Simulation summary

* C26H30O10 in P-1, triclinic: r2SCAN+rVV10 shifted to the HSE06 gap onset of direct absorption at 1 per μm 3.26 eV, computed onset above band gap 0.10 eV, onset of direct absorption at 10 per μm 3.45 eV, direct absorption at 589 nm 0.00 per μm, efficiency of an ideal solar cell 0.5 μm thick by direct absorption 2.4 %
* TaRu4Au in F-43m, cubic, on the lattice of TaFe4Au: vdW-DF-C09 computed band gap 0.0 eV
* Ir2Si on O-terminated diamond(111): r2SCAN with HSE06 band edges (remark: this method failed its lab check) electron barrier 3.47 eV, hole barrier 1.82 eV
* BaVTeO6 in P-31c, trigonal: r²SCAN energy above hull 55 meV/atom, cohesive energy 5.12 eV/atom, density 5.10 g/cm³, formation energy with spin-orbit coupling -2.221 eV/atom
* MnGa2GeN4 in I-42m, tetragonal: HSE06 computed band gap 2.4 eV
* Rb2Al2O(OH)6 in Aea2: r²SCAN formation energy -1.9 eV per atom
* SrRh12B6 in R-3m: r²SCAN interband ε2 (3 eV) 14, interband ε2 (5 eV) 8.0
* Pd12AuSn3 in P4/mmm, tetragonal: r²SCAN reflectance (450 nm) 60 %, reflectance (550 nm) 61 %, reflectance (633 nm) 63 %, reflectance (650 nm) 64 %
* B1 gadolinium monoarsenide: r2SCAN+rVV10 volume 25 Å³ per atom [expt.: volume = 25.08 Å³/atom (diffraction)]
* Y5Au2Te2 in Cmce: r2SCAN+rVV10 states at the Fermi level per eV per atom of its element (Y 4d) 0.87, states at the Fermi level per eV per atom of its element (Au 5d) 0.046, states at the Fermi level per eV per atom of its element (Te 5s) 0.013, states at the Fermi level per eV per atom of its element (Te 5p) 0.076
* Pd7Ga in Fm-3m, cubic: r²SCAN permittivity at 633 nm (ε1) -14, permittivity at 633 nm (ε2) 17
* bismuthyl iodide (BiOI) in C2/m, monoclinic: HSE06+D3(BJ) lowest optical phonon at the zone centre (negative if imaginary) 42.90 cm⁻¹